Calculations on ScNbN2 (P63/mmc) with derived from the RPA on formation and cohesion (on PBEsol's orbitals) yield a formation energy per N atom by the RPA of -3.49 eV.

With r2SCAN, we obtain for PtPdS$_2$ (P4$_2$/m) a density of 8.74 g/cm³ and a cohesive energy of 4.41 eV/atom.

Calculations on silver chromium disulfide (R3m) with r2SCAN+rVV10 yield a volume of 18 Å³/atom. Measurements on AgCrS2 (R3m) find a volume of 18.11 Å³/atom (diffraction).

Calculations on Ni$_4$ThCa (F$\bar{4}$3m) with r2SCAN yield a density of 9.09 g/cm³, an energy above competing phases of 47 meV/atom, a cohesive energy of 4.70 eV/atom and a states at Fermi level of 0.29 per eV per atom.

Calculations on BSb (F-43m) with PBEsol yield a shear modulus (Hill average) of 85.81 GPa, a Young's modulus (Hill average) of 202.8 GPa, an elastic constant C11 of 192.7 GPa, an elastic constant C12 of 63.05 GPa, an elastic constant C44 of 103.5 GPa and a highest zone-centre vibration of the computed cell of 629.8 cm⁻¹.

With PBE, we obtain for FeTa3O2 (Cmcm) a net moment of 0.0 μB/atom.

With PET-OMAD-S (machine-learned potential), we obtain for ordered Ta$_{0.5}$Nb$_{0.5}$W (F$\bar{4}$3m) a volume of 17 Å³/atom.

With PBE+D3(BJ), we obtain for an atomically thin sheet of Pt$_3$Te$_2$ (I4/mmm) (4 layers) a cleavage energy of 0.8 J/m2.

Calculations on B1 yttrium arsenide with PBEsol yield an electron-phonon coupling constant λ of 0.107 and an electrons' mean free path at 300 K of 29.25 nm.

Calculations on WLaLiH$_9$ (P$\bar{6}$m2) with PBEsol yield a net moment of 0.0 μB/atom.

Calculations on LaBe2Al (R3m) with PBEsol yield a volume of 18 Å³/atom.

With r2SCAN, we obtain for OsEuB$_4$ (Cmmm) a calculated band gap of 0.0 eV.

Calculations on BiNb$_2$ (I4/mmm) with r2SCAN yield a density of 9.75 g/cm³, a cohesive energy of 5.00 eV/atom and a states at Fermi level of 0.40 per eV per atom.

Calculations on TiZnNd$_2$O$_6$ (P2$_1$/c) with r2SCAN (remark: 4f moments left out) yield a net moment of 0.0 μB/atom.

Calculations on ScLuK$_2$S$_4$ (P2/m) with r2SCAN yield an electronic permittivity by r2SCAN of 4.81.

Calculations on RhSBr (Pmmn) with HSE06 yield a calculated least direct gap of 0.80 eV.

With r2SCAN, we obtain for CoNiGe2 (P4/mmm) a volume of 12 Å³/atom.

With PET-MAD-S 1.6 (machine-learned potential), we obtain for germanium at the aluminum position (GeAl) in AlGa$_2$As$_3$ (I$\bar{4}$m2) (1 in 5) a substitution energy of 1.3 eV.

Calculations on NaPt6Zn4In (Cmmm) with r2SCAN yield a bulk modulus of 163 GPa.

Calculations on InNaSe$_2$ (R$\bar{3}$m) (+3.6% biaxial strain in the (0001) plane, other dimensions held) with r2SCAN yield a calculated smallest direct gap of 1.594 eV.

Calculations on InZnCsF$_6$ (Imma) with r2SCAN yield a volume of 17 Å³/atom.

Calculations on fcc lanthanum trihydride with r2SCAN yield a volume of 11 Å³/atom.

With isotropic Eliashberg theory in PBEsol, we obtain for SiB$_4$P$_3$ (P$\bar{4}$3m) a superconducting temperature by isotropic Eliashberg theory of 4.0 K.

With r2SCAN, we obtain for TaFrB$_2$O$_6$ (Pmn2$_1$) a net moment of 0.0 μB/atom.

With r2SCAN, we obtain for AlGaNP(11$\bar{2}$0) surface (R3m) (8.6 Å film) a surface energy of 0.4 J/m2.

With HSE06, we obtain for RbHSO$_3$ (R3m) a calculated least direct gap of 7.86 eV.

Calculations on CuPt$_2$Co$_5$ (P3m1) (+0.5% biaxial strain in the (0001) plane) with PET-OMat-S (machine-learned potential) yield an energy relative to the unstrained cell of 0.786 meV/atom and a mean in-plane stress, positive in tension of 1.972 GPa.

With MACE-MPA-0 (machine-learned potential), we obtain for CrTiN$_2$ (P4/mmm) (1 + 1 superlattice) a shear modulus (Hill average) of 87.03 GPa, a Young's modulus (Hill average) of 229.3 GPa, a Poisson's ratio (Hill average) of 0.318, a longitudinal speed of sound in a polycrystal of 7.355 km/s, a transverse speed of sound in a polycrystal of 3.802 km/s and an elastic Debye temperature of 613.4 K.

Calculations on BaCs$_2$F$_4$ (Pnma) with r2SCAN+rVV10 yield a density of 4.34 g/cm³ and a cohesive energy of 4.33 eV/atom.

With HSE06, we obtain for Al$_3$NP$_2$ (P3m1) a calculated smallest direct gap of 0.844 eV.

With HSE06, we obtain for CaSrGe (Pnma) an energy of formation of -0.7 eV/atom.

Calculations on HfNaSe$_2$ (R$\bar{3}$m) with r2SCAN+rVV10 yield a width of the clear window above the lowest plasmon of 0.61 eV, a width of the hyperbolic range of photon energy of 1.10 eV, a chroma C* of 22, a lightness L* of 49, a redness a* of -5 and a yellowness b* of -21.